Compound & Space group & Case & Theory & Remark & Result & measured \\
\hline
CoNi2B & Cmcm & - & r²SCAN + spin-orbit coupling & - & Co orbital magnetic moment (spin quantization axis along b) 0.068 μ_B; Ni orbital magnetic moment (spin quantization axis along b) 0.006 μ_B; Co orbital magnetic moment (spin quantization axis along a) 0.071 μ_B & - \\
triclinic ZnCo$_{2}$SbO$_{6}$ & P1 & - & r²SCAN+U & - & phonon contribution to the Helmholtz free energy (T = 50 K) 66 meV per atom; phonon contribution to the Helmholtz free energy (T = 100 K) 65 meV per atom; phonon contribution to the Helmholtz free energy (T = 200 K) 56 meV per atom; phonon contribution to the Helmholtz free energy (T = 298 K) 41 meV per atom; phonon contribution to the Helmholtz free energy (T = 600 K) -43 meV per atom; phonon contribution to the Helmholtz free energy (T = 1000 K) -210 meV per atom & - \\
monoclinic CsGaSBr$_{2}$ & C2/m & - & HSE06 & - & ΔE$_{f}$ -1.33 eV/atom & - \\
monoclinic ferric titanate & C2/c & - & GW (G0W0 from r²SCAN) & - & calculated smallest valence-to-conduction band separation at the same k-point 2.73 eV; calculated band gap with SOC 2.68 eV; quasiparticle weight at the valence band maximum 0.71; renormalisation factor Z at the conduction-band minimum 0.66 & Fe2TiO5 (Cmcm): band gap = 2.1 eV; Fe2TiO5 (alloy, Cmcm): smallest direct gap = 2.16 eV (diffuse reflectance) \\
Ca2YPd2 & P4/mbm & - & r2SCAN & - & Ca-site V$_{zz}$ 1.58 ×10²¹ V/m²; quadrupole asymmetry parameter for calcium 0.99; magnitude of the Ca quadrupole coupling constant 1.56 MHz; maximum calcium nuclear quadrupole resonance (NQR) frequency 0.299 MHz; Y-site V$_{zz}$ 5.11 ×10²¹ V/m²; quadrupole asymmetry parameter for yttrium 0.00 & - \\
cubic SrHf$_{7}$N$_{8}$ & Fm-3m & - & r2SCAN & - & G-modulus 169 GPa; E 415 GPa & - \\
trigonal RhPtCu & P3m1 & - & r2SCAN & - & maximum ρλ over the transport axes 19.8 ×10⁻¹⁶ Ω m²; degree of spin polarization of the current -6 % & - \\
tetragonal Sr$_{2}$Cu$_{2}$ZnO$_{2}$S$_{2}$ & I4/mmm & conduction-band electrons & r²SCAN + spin-orbit coupling & - & Seebeck coefficient α for a doping density of 1e+18/cm³ at 900 K -453 μV/K; Seebeck coefficient α for a doping density of 1e+19/cm³ at 900 K -260 μV/K; Seebeck coefficient α for a doping density of 1e+20/cm³ at 900 K -101 μV/K & - \\
tetragonal Y$_{2}$MnRh$_{4}$P$_{3}$ & P-4m2 & - & r2SCAN & - & Y-site V$_{zz}$ -3.06 ×10²¹ V/m²; quadrupole asymmetry parameter for yttrium 0.44; Mn-site V$_{zz}$ 0.36 ×10²¹ V/m²; quadrupole asymmetry parameter for manganese 0.00; magnitude of the Mn quadrupole coupling constant 2.85 MHz; maximum manganese nuclear quadrupole resonance (NQR) frequency 0.855 MHz & - \\
rhombohedral Na$_{2}$MgMn$_{2}$O$_{6}$ & R-3 & - & r²SCAN+U & - & 300 K effective density of valence-band states N$_{V}$ 8.3e+20 cm^-3; E(VB) − E(VB−1) in the spin channel of the valence-band maximum 0.00 eV; energy separation between the spin-up and spin-down valence-band maxima 0.25 eV & - \\
triclinic CuC$_{5}$NH$_{5}$Cl$_{3}$ & P-1 & - & r²SCAN+rVV10 & - & C 2p electron count per atom (filled states) 2.6; occupied C 2p band center relative to the valence band maximum -5.71 eV; Cl 3p electron count per atom (filled states) 5.6; occupied Cl 3p band center relative to the valence band maximum -2.05 eV & - \\
rhombohedral Ir$_{3}$Zn$_{2}$ & R-3m & - & r2SCAN & - & D(E$_{F}$) 0.44 per eV per atom & - \\
tetragonal Mg$_{2}$ScZrAu$_{2}$Cu$_{2}$ & P-4m2 & at the lattice parameters of Mg$_{2}$ScZrAu$_{2}$Ag$_{2}$ & r2SCAN & - & phonon-limited basal-plane resistivity at 300 K 39.09 micro-ohm cm; 300 K lattice-scattering resistivity along c 33.42 micro-ohm cm; electron-phonon coupling parameter 0.698; electron mean free path (EMFP) at 300 K 3.634 nm & - \\
amorphous Ta$_{2}$O$_{5}$ & - & Co$_\text{Ta}$ center & HSE06 & this method missed its lab check; a learned potential made the glass & SD of vertical charge transition level from E$_{VBM}$ across defect sites (q: 0 → -1) 0.66 eV; SD of vertical charge transition level from E$_{VBM}$ across defect sites (q: -1 → -2) 0.53 eV; SD of vertical charge transition level from E$_{VBM}$ across defect sites (q: -2 → -3) 0.22 eV; SD of vertical charge transition level from E$_{VBM}$ across defect sites (q: -3 → -2) 0.19 eV & - \\
tetragonal Cs$_{2}$CuHgF$_{6}$ & I4/mmm & - & HSE06 & - & largest magnitude of the magnetisation integrated over one Cu-centred atomic sphere 0.81 μ_B & - \\
monoclinic Ca$_{2}$InSbP & P2$_{1}$/m & - & r²SCAN+rVV10 & - & λ$_{dip}$ (reflectance) 460 nm; reflectance at the local minimum of the reflection spectrum 36 % & - \\
tetragonal Mg$_{2}$ZrCu & I4/mmm & - & EAM (force field) & without LO-TO splitting & highest phonon wavenumber at q = 0 (without LO–TO splitting) 325 cm-1 & - \\
orthorhombic CuHgPtO$_{4}$ & Imma & - & r²SCAN+U & - & Cu-site V$_{zz}$ -13.5 ×10²¹ V/m²; quadrupole asymmetry parameter for copper 0.20; magnitude of the Cu quadrupole coupling constant 71.9 MHz; maximum copper nuclear quadrupole resonance (NQR) frequency 36.2 MHz & - \\
Hf6Bi2As & P-62m & - & PET-OMat-S (machine-learned potential) & - & stiffness matrix element C44 59.64 GPa; Poisson's ratio from the Hill-averaged bulk and shear moduli 0.380; polycrystalline longitudinal elastic wave velocity v$_{l}$ 3.290 km s⁻¹; polycrystalline transverse sound velocity 1.447 km s⁻¹; elastic-constant Debye temperature T$_{D}$ 173.5 K & - \\
monoclinic C$_{17}$H$_{18}$O$_{4}$S & P2$_{1}$ & - & HSE06 & - & calculated smallest valence-to-conduction band separation at the same k-point 4.50 eV; calculated band gap with SOC 4.48 eV & - \\
LiVO(PO4) & P-1 & - & r²SCAN+U & - & elastic tensor component C$_{11}$ 128 GPa; elastic tensor component C$_{12}$ 59.6 GPa; elastic tensor component C$_{13}$ 82.6 GPa; elastic tensor component C$_{22}$ 149 GPa; elastic tensor component C$_{23}$ 52.9 GPa; elastic tensor component C$_{33}$ 180 GPa & - \\
GaSbCl6 & P21/c & - & r²SCAN+rVV10 & - & Cl 3p electron count per atom (filled states) 5.4; occupied Cl 3p band center relative to the valence band maximum -1.66 eV & - \\
monoclinic Sr$_{2}$Mg$_{2}$P$_{3}$ & C2/m & - & r2SCAN & - & maximum polar-mode LO frequency ω$_{LO}$ 381 cm-1 & - \\
orthorhombic Y$_{2}$ZrRhPt$_{2}$Zn$_{3}$ & Amm2 & - & r2SCAN & - & Rh-site V$_{zz}$ -8.92 ×10²¹ V/m²; quadrupole asymmetry parameter for rhodium 0.91 & - \\
CdO & Fm-3m & - & HISS & - & calculated min. direct gap 3.402 eV & smallest direct gap = 2.29 eV (polycrystal, Burstein-shifted, degenerate n-type, 0.9-1.6e20 electrons per cm3, photocurrent quantum-yield spectra) \\
monoclinic SrSiN$_{2}$ & P2$_{1}$/c & Vac$_\text{N}$ center, at (0.29, 0.09, 0.92), Wyckoff 4e, for the growth condition that minimizes the defect's E$_{f}$ & r²SCAN with HSE06 band edges & - & formation energy E$_{f}$ of the defect with charge +3 for a Fermi level at the top of the valence band -1.40 eV; formation energy E$_{f}$ of the defect with charge +2 for a Fermi level at the top of the valence band -1.17 eV; formation energy E$_{f}$ of the defect with charge +1 for a Fermi level at the top of the valence band -0.62 eV; formation energy E$_{f}$ of the defect with charge 0 for a Fermi level at the top of the valence band 2.46 eV; formation energy E$_{f}$ of the defect with charge -1 for a Fermi level at the top of the valence band 5.67 eV & - \\
silicon & - & N$_\text{i}$–N$_\text{i}$ & HSE06 & shallow levels aren't counted & only thermodynamically stable charge state 0 e & - \\
monoclinic Na$_{2}$Po$_{5}$ & C2/m & - & r²SCAN+rVV10 & - & average Bader volume per Na atom 11.4 Å3; average Bader volume per Po atom 45.5 Å3 & - \\
F as an interstitial at the interface of Si0.75Ge0.25 on Si(001) & - & 0.84×10¹⁴ per cm² & r2SCAN & the alloy is an ordered stand-in & ΔE$_{seg}$ (bulk Si → interface) -0.03 eV; ΔE$_{seg}$ (Si$_{0.75}$Ge$_{0.25}$ bulk → interface) 0.01 eV & - \\
tetragonal Mo$_{4}$GaTe$_{4}$S$_{4}$ & I-4m2 & Cl$_\text{S}$ center, 1/8 substitution & PBEsol & - & spin polarization ratio near the Fermi energy -4.52 %; total spin magnetic moment of the cell 0.849 μ_B; largest local magnetic moment (spin contribution) 0.167 μ_B & - \\
hexagonal La$_{3}$AgSiS$_{7}$ (10-11) & P6$_{3}$ & outermost layer S (out of LaS), subsurface a half-occupied layer of S, La and SiS, from the bulk band edges & HSE06 & - & VBM depth below vacuum 6.88 eV & - \\
Pd3Ag & Pm-3m & - & PBEsol & - & frequency of the lowest Γ-point optical mode (negative values denote imaginary frequencies) 146.6 cm-1 & - \\